Computed values

According to DFT-r2SCAN, In6LaBa5 (space group Immm) has a volume per atom of 37.2 Å³/atom.
When C2HgN2 (I-42d) at ambient pressure is measured, the volume is 20.90 Å³/atom (diffraction). At the r2SCAN+D3(BJ) level, C2HgN2 (space group I-42d) (external pressure of 0.5 GPa) shows a volume per atom of 19.2 Å³/atom.
According to DFT-r2SCAN, ZrCu2Zn10 (space group Fmmm) has a volume per atom of 14.1 Å³/atom.
According to DFT-r2SCAN, IrRhCoTa (space group Pmmm) has a volume per atom of 14.0 Å³/atom.
At the DFT-r2SCAN level, Ti4WC4 (space group I4/m) shows a volume per atom of 11.2 Å³/atom.
Experiment gives Ir2Nd (Fd-3m) a volume of 18.33 Å³/atom (diffraction). According to r2SCAN+D4, cubic Laves phase Ir2Nd has a volume per atom of 18.5 Å³/atom.
According to DFT-r2SCAN, HfTiMoZn (space group P4mm) has a volume per atom of 17.0 Å³/atom.
In the lab, Pu3Pd4 (R-3) shows a volume of 21.09 Å³/atom (diffraction). According to DFT-r2SCAN, Pu3Pd4 (space group R-3) has a volume per atom of 21.5 Å³/atom.
According to DFT-r2SCAN, AlBC (space group P-6m2) has a volume per atom of 9.6 Å³/atom.
Experiment gives SrPbO3 (Pnma) a volume of 14.54 Å³/atom (diffraction). At the DFT-PBEsol level, strontium metaplumbate (SrPbO3) (space group Imma) shows a volume per atom of 14.7 Å³/atom.
According to DFT-r2SCAN, KDyW2O8 (space group C2/c) has a volume per atom of 13.1 Å³/atom.
According to PBEsol+D3, GaLaAlCa (space group F-43m) has a volume per atom of 24.6 Å³/atom.
At the r2SCAN+U level, UK5O5 (space group C2/m) shows a volume per atom of 19.1 Å³/atom.
According to DFT-PBEsol, aluminium sulphide (Al2S3) (space group C2/m) has a volume per atom of 17.7 Å³/atom.
Measurements on WRh3 (P63/mmc) find a volume of 14.00 Å³/atom (diffraction). According to DFT-PBEsol, WRh3 (space group Pm-3m) has a volume per atom of 13.9 Å³/atom.
At the DFT-HSE06 level, GaPdFeMn (space group F-43m) (remark: doubtful) shows a volume per atom of 14.5 Å³/atom.
According to r2SCAN+U, CrTlF3 (space group P4/mbm) has a volume per atom of 15.4 Å³/atom.
Experimentally, unstrained Sn2Rh (I4/mcm) has a volume of 19.25 Å³/atom (diffraction). According to DFT-HSE06, Sn2Rh (space group Cmce) (+1% [100] uniaxial strain) has a volume per atom of 20.3 Å³/atom.
According to DFT-r2SCAN, Ag3Y7 (space group P6_3mc) has a volume per atom of 28.8 Å³/atom.
According to DFT-HSE06, Cu3Ni2Ag (space group P6/mmm) has a volume per atom of 13.3 Å³/atom.
According to DFT (LDA), HgCdPb2Se4 (space group I-42m) has a volume per atom of 32.9 Å³/atom.
According to r2SCAN+U+rVV10, Cu2FeCl6 (space group P-1) has a volume per atom of 24.1 Å³/atom.
At the DFT-r2SCAN level, Ga5Rh6Mg (space group Immm) shows a volume per atom of 13.6 Å³/atom.
According to DFT-r2SCAN, V3Sr5O13 (space group P-3) has a volume per atom of 15.2 Å³/atom.
At the SCAN+rVV10 level, gallium antimonate (GaSbO4) (space group P2/c) shows a volume per atom of 10.5 Å³/atom.
At the r2SCAN+U level, Rb2Ni2TeO6 (space group C2/m) shows a volume per atom of 14.5 Å³/atom.
According to DFT-r2SCAN, KCsB8O12F2 (space group P321) has a volume per atom of 12.0 Å³/atom.
At the r2SCAN+rVV10 level, UK2Rb3S6 (space group C2/m) shows a volume per atom of 30.7 Å³/atom.
According to r2SCAN+U, NpAgBr5 (space group C2/c) has a volume per atom of 36.3 Å³/atom.
At the PET-MAD-S 1.6+D3(BJ) (machine-learned potential) level, Ba4SbTe2I (space group I4/mmm) shows a volume per atom of 43.5 Å³/atom.
At the DFT-HSE06 level, InSc3Ag2 (space group P4/mmm) shows a volume per atom of 21.0 Å³/atom.
At the r2SCAN+U level, manganese(II) hexafluorotitanate (MnTiF6) (space group Fm-3m) shows a volume per atom of 15.7 Å³/atom.